Simulation summary

| Formula | Symmetry | System | experiment | Method | Remark | Result |
|---|---|---|---|---|---|---|
| IrSbTe | P213 | - | - | r2SCAN+rVV10 | - | net spin moment 0.00 μB per atom |
| V6SeS11 | Pmn21 | - | - | r2SCAN+rVV10 | - | ΔEf -1.03 eV/atom |
| Rb2Pb2TeSe2 | C2/c | - | - | r2SCAN+rVV10 | - | ΔEf -0.86 eV/atom |
| HfVCSi | P4/mmm | in the HfZrCSi lattice | - | DFT-LDA | - | net spin moment 0.00 μB per atom |
| Al3BN4 | P-43m | - | - | DFT-LDA | - | energy of mixing ΔE_mix (reference states: BN and AlN, both in space group F-43m) 212.7 meV atom⁻¹ |
| Sb3AlP4 | P-4m2 | - | - | GGA-PBE | - | ΔEf 0.17 eV/atom |
| AgCuNiSn | Pm | - | - | GGA-PBE | doubtful: it includes the strain energy of another functional's geometry | ΔEf 0.14 eV/atom |
| NaZnP | R3m | - | - | r2SCAN+rVV10 | - | density 3.06 g/cm³; atomization energy per atom 2.54 eV/atom |
| IrBr3 | R-3 | - | IrBr3 (C2/m): cohesive energy 3.06 eV per atom (heats of formation); IrBr3 (monoclinic, C2/m): density 6.82 g/cm³ (298 K) | r2SCAN+rVV10 | - | density 6.87 g/cm³; energy above the convex hull of competing phases -138 meV atom⁻¹; atomization energy per atom 3.36 eV/atom |
| NaLi2CoF6 | P1 | - | - | r2SCAN+U | - | density 3.29 g/cm³ |
| B2O3 | P61 | - | B2O3 (amorphous): density 1.84 g/cm³ (commercial glass, from specific gravity) | r2SCAN0 | - | calculated Eg^dir 11.00 eV; density 3.28 g/cm³; energy above the convex hull of competing phases 79 meV atom⁻¹ |
| Cs2KBiF6 | I4/m | - | Cs2KBiF6 (Fm-3m): volume 21.83 Å³/atom (diffraction) | r2SCAN+rVV10 | - | atomic volume 21.3 Å³ per atom |
| brannerite-type CdV2O6 | - | - | volume 12.01 Å³/atom (diffraction) | r2SCAN+rVV10 | - | atomic volume 11.7 Å³ per atom |
| HfIrPd2 | P4/mmm | - | - | r²SCAN | - | ΔEf -0.79 eV/atom |
| Na2CuP | P63/mmc | - | - | r²SCAN | - | density 3.22 g/cm³; energy above the convex hull of competing phases 129 meV atom⁻¹; atomization energy per atom 2.70 eV/atom |
| Sr3PbSe4 | Pm-3m | - | - | r2SCAN+rVV10 | - | atomic volume 30.0 Å³ per atom |
| NbS2F2 | P-1 | - | - | r2SCAN+D4 | - | atomic volume 16.8 Å³ per atom |
| Si2(CN2)N2 | Aea2 | - | - | r2SCAN+D4 | - | net spin moment 0.00 μB per atom |
| CsNa2AuS2 | C2/c | - | - | HSE | - | ΔEf -1.00 eV/atom |
| NbSiC2(11-20) | P63mc | 8.0-Å-thick slab | - | GGA-PBE | - | workfunction 3.82 eV |
| TiMoN2 | P-6m2 | in the HfMoN2 lattice | - | WC | - | N(E) within ~0.2 eV of EF 0.678 states/eV per atom; average band velocity magnitude at EF 2.375 10⁵ m/s |
| B2AsP | R3m | - | - | r²SCAN | - | atomic volume 12.7 Å³ per atom |
| ordered Ta0.5Nb0.5S2 | R3m | - | - | r2SCAN+rVV10 | - | density 5.65 g/cm³; energy above the convex hull of competing phases 2 meV atom⁻¹; density of states at the Fermi level 0.58 per eV per atom |
| cubic perovskite SrSiO3 | - | - | - | r²SCAN | - | net spin moment 0.00 μB per atom |